Calculated properties

- cubic scandium(III) nitride (ScN): DFT-PBEsol mean linear thermal expansion coefficient at 300 K 7.672 10⁻⁶/K, mean Grüneisen parameter at 300 K 1.764, heat capacity at constant pressure at 300 K 38.08 J/(mol K), entropy at 298.15 K 29.64 J/(mol K); vs expt.: linear thermal expansion coefficient = 8.4 10⁻⁶/K (face-centred cubic, 293 to 1343 K), heat capacity = 37.1 J/(mol K) (298.15 K), standard entropy = 29.7 J/(mol K) (298.15 K)
- YAg [R3̄m, #166]: PET-OMAD-S (machine-learned potential) mean linear thermal expansion coefficient at 300 K 16.34 10⁻⁶/K, mean Grüneisen parameter at 300 K 1.879, heat capacity at constant pressure at 300 K 50.22 J/(mol K), entropy at 298.15 K 91.92 J/(mol K)
- L12 ScAl3 [Pm-3m]: DFT-PBEsol mean linear thermal expansion coefficient at 300 K 12.47 10⁻⁶/K, mean Grüneisen parameter at 300 K 1.562, heat capacity at constant pressure at 300 K 91.12 J/(mol K), entropy at 298.15 K 93.28 J/(mol K); vs expt.: linear thermal expansion coefficient = 16 10⁻⁶/K (polycrystal, 298 to 1173 K, push-rod dilatometry)
- zinc-blende Sn₀.₅Ge₀.₅: PET-OMAD-S (machine-learned potential) mean linear thermal expansion coefficient at 300 K 6.807 10⁻⁶/K, mean Grüneisen parameter at 300 K 0.725, heat capacity at constant pressure at 300 K 23.87 J/(mol K), entropy at 298.15 K 39.54 J/(mol K)
- ordered ZnTe₀.₅Se₀.₅ [P4̄m2, #115]: PET-OMAD-S (machine-learned potential) mean linear thermal expansion coefficient at 300 K 7.814 10⁻⁶/K, mean Grüneisen parameter at 300 K 0.818, heat capacity at constant pressure at 300 K 48.04 J/(mol K), entropy at 298.15 K 77.92 J/(mol K)
- sylvite (muriate of potash) (KCl): DFT-PBEsol mean linear thermal expansion coefficient at 300 K 37.86 10⁻⁶/K, mean Grüneisen parameter at 300 K 1.602, heat capacity at constant pressure at 300 K 51.20 J/(mol K), entropy at 298.15 K 82.92 J/(mol K); vs expt.: linear thermal expansion coefficient = 36 10⁻⁶/K (sylvite), Grüneisen parameter = 1.6 (298 K, thermal expansion), heat capacity = 51.7 J/(mol K) (rock salt), standard entropy = 19.73 cal/(mol K) (sylvite, 298 K)
- KH (potassium hydride) [Fm3̄m, #225]: DFT-PBE (remark: doubtful) mean linear thermal expansion coefficient at 300 K 39.96 10⁻⁶/K, mean Grüneisen parameter at 300 K 1.206, heat capacity at constant pressure at 300 K 40.02 J/(mol K), entropy at 298.15 K 51.76 J/(mol K); vs expt.: linear thermal expansion coefficient = 31.9 10⁻⁶/K (295 to 543 K, in situ synchrotron powder XRD), heat capacity = 38 J/(mol K) (298 K)
- ordered Ta₀.₅Nb₀.₅ [Pm3̄m, #221]: PET-OMAD-S (machine-learned potential) mean linear thermal expansion coefficient at 300 K 8.487 10⁻⁶/K, mean Grüneisen parameter at 300 K 1.785, heat capacity at constant pressure at 300 K 24.48 J/(mol K), entropy at 298.15 K 40.73 J/(mol K)
- HfZrN2 [P4/mmm]: DFT-PBEsol mean linear thermal expansion coefficient at 300 K 6.104 10⁻⁶/K, mean Grüneisen parameter at 300 K 1.808, heat capacity at constant pressure at 300 K 79.96 J/(mol K), entropy at 298.15 K 81.60 J/(mol K)
- rock-salt rubidium bromide (RbBr) [Fm3̄m, #225]: DFT-PBEsol mean linear thermal expansion coefficient at 300 K 39.17 10⁻⁶/K, heat capacity at constant pressure at 300 K 52.20 J/(mol K), entropy at 298.15 K 108.16 J/(mol K); vs expt.: linear thermal expansion coefficient = 38.9 10⁻⁶/K (NaCl type), heat capacity = 52.8 J/(mol K) (fcc, 298 K), standard entropy = 110 J/(mol K) (298.15 K, evaluated compilation)
- L12 NbIr₃: PET-OMAD-S (machine-learned potential) mean linear thermal expansion coefficient at 300 K 6.015 10⁻⁶/K, mean Grüneisen parameter at 300 K 2.034, heat capacity at constant pressure at 300 K 96.24 J/(mol K), entropy at 298.15 K 135.24 J/(mol K)
- ordered Al₀.₂₅Ga₀.₇₅P [P4̄3m, #215]: PET-OMAD-S (machine-learned potential) mean linear thermal expansion coefficient at 300 K 4.352 10⁻⁶/K, mean Grüneisen parameter at 300 K 0.585, heat capacity at constant pressure at 300 K 43.38 J/(mol K), entropy at 298.15 K 51.36 J/(mol K)